First-principles data

According to HSE06, AuNbS2 (space group P6_3/mmc) has a theoretical E_g^dir of 1.12 eV, a theoretical band gap including spin-orbit coupling of 0.16 eV and a theoretical spin-orbit-corrected direct band-gap energy of 1.13 eV.
At the HSE06 level, IrHCl6 (space group C2/m) shows a theoretical E_g^dir of 0.89 eV.
At the r²SCAN+rVV10 level, AgBi2O6Sb (space group Pbcn) shows a theoretical E_g^dir of 2.16 eV.
At the HSE06 level, C7H10Cl3NO4 (space group P3_1) shows a theoretical E_g^dir of 5.81 eV and a theoretical band gap including spin-orbit coupling of 5.79 eV.
At the r2SCAN level, Na3O4Pt (space group P2/c) shows a theoretical E_g^dir of 0.15 eV and a theoretical band gap including spin-orbit coupling of 0.19 eV.
According to HSE06+D3, BaCuSeF (space group P4/nmm) has a theoretical E_g^dir of 2.53 eV. In the lab, it shows a band gap of 3.0 eV (P4/nmm, 298 K, bulk, undoped).
At the HSE06 level, Br9Cs3Tb2 (space group R-3c) (remark: 4f levels left out) shows a theoretical E_g^dir of 5.11 eV.
At the r²SCAN+rVV10 level, Te3Y2 (space group Fddd) shows a theoretical E_g^dir of 0.87 eV and a theoretical band gap including spin-orbit coupling of 0.57 eV.
According to HSE06, ordered Cs0.5Rb0.5Se0.5S0.5 (space group P3m1) has a theoretical E_g^dir of 2.57 eV and a theoretical band gap including spin-orbit coupling of 2.11 eV.
According to r²SCAN+rVV10, AcCsS2 (space group R-3m) has a theoretical E_g^dir of 3.04 eV and a theoretical band gap including spin-orbit coupling of 2.90 eV.
At the HSE06 level, O8P2PuRa (space group C2/c) shows a theoretical E_g^dir of 3.29 eV.
According to HSE06, HgSe (space group Pmmn) has a theoretical E_g^dir of 0.45 eV, a theoretical band gap including spin-orbit coupling of 0.40 eV and a theoretical spin-orbit-corrected direct band-gap energy of 0.40 eV. In experiments on HgSe (F-43m), the band gap is 0.0 eV (zero-gap material).
According to HSE06, ordered BeTe0.6Se0.4 (space group C2) has a theoretical E_g^dir of 3.25 eV and a theoretical band gap including spin-orbit coupling of 2.62 eV.
According to HSE06, CaGeSe2 (space group P2_1/m) has a theoretical E_g^dir of 1.27 eV and a theoretical band gap including spin-orbit coupling of 1.25 eV.
At the HSE06 level, Ca2Ge(PO4)2·2H2O (space group P-1) shows a theoretical E_g^dir of 5.46 eV and a theoretical band gap including spin-orbit coupling of 5.18 eV.
According to HSE06, BaNNbO2 (space group P4/mmm) has a theoretical E_g^dir of 1.05 eV, a theoretical band gap including spin-orbit coupling of 1.01 eV and a theoretical spin-orbit-corrected direct band-gap energy of 1.01 eV. Experimentally, BaNNbO2 (alloy, Pm-3m) has a band gap of 1.79 eV (diffuse reflectance).
At the HSE06 level, ORa3Si (space group Pnma) shows a theoretical E_g^dir of 0.74 eV.
According to r²SCAN+U, LaO8P2Ti (space group C2) has a theoretical E_g^dir of 2.28 eV.
According to HSE06, ordered Mg0.5Hg0.5Te (space group I-42d) has a theoretical E_g^dir of 1.63 eV.
At the r²SCAN+rVV10 level, AgGaSnTe4 (space group I-4) shows a theoretical E_g^dir of 1.06 eV and a theoretical band gap including spin-orbit coupling of 0.57 eV.
At the HSE06 level, BiC2FrO6 (space group C2/c) shows a theoretical E_g^dir of 5.78 eV, a theoretical band gap including spin-orbit coupling of 4.86 eV and a theoretical spin-orbit-corrected direct band-gap energy of 4.88 eV.
At the r2SCAN level, Rb2IrO2F4 (space group C2/m) shows a theoretical E_g^dir of 0.43 eV.
According to HSE06, C14H17N3O2 (space group P-1) has a theoretical E_g^dir of 3.58 eV and a theoretical band gap including spin-orbit coupling of 3.58 eV.
According to HSE06, corrected for spin-orbit coupling, Y-CsI3Sn has a theoretical E_g^dir of 2.63 eV.
According to LC-ωPBE, B10Ba2O17 (space group P-1) (at the r2SCAN geometry) has a theoretical E_g^dir of 13.38 eV.
According to r2SCAN, Ca2MgN2 (space group P2_1/c) has a theoretical E_g^dir of 1.93 eV.
According to HSE06, C2HCl5 (space group P2_1/c) has a theoretical E_g^dir of 6.18 eV and a theoretical band gap including spin-orbit coupling of 6.17 eV.
At the HSE06 level, NaCmTe2 (space group R-3m) shows a theoretical E_g^dir of 2.01 eV and a theoretical band gap including spin-orbit coupling of 1.59 eV.
At the HSE06 level, Ag2Cl2HgO (space group Cmc2_1) shows a theoretical E_g^dir of 2.35 eV, a theoretical band gap including spin-orbit coupling of 2.01 eV and a theoretical spin-orbit-corrected direct band-gap energy of 2.35 eV.
According to HSE06, AgNa2NbSe4 (space group I-42m) has a theoretical E_g^dir of 1.71 eV and a theoretical band gap including spin-orbit coupling of 1.68 eV.
According to HSE06, BaTcH9 (space group P63/mmc) has a theoretical E_g^dir of 4.50 eV and a theoretical band gap including spin-orbit coupling of 4.43 eV.
According to HSE06, LaMoBO6 (space group P21) has a theoretical E_g^dir of 5.36 eV and a theoretical band gap including spin-orbit coupling of 5.10 eV.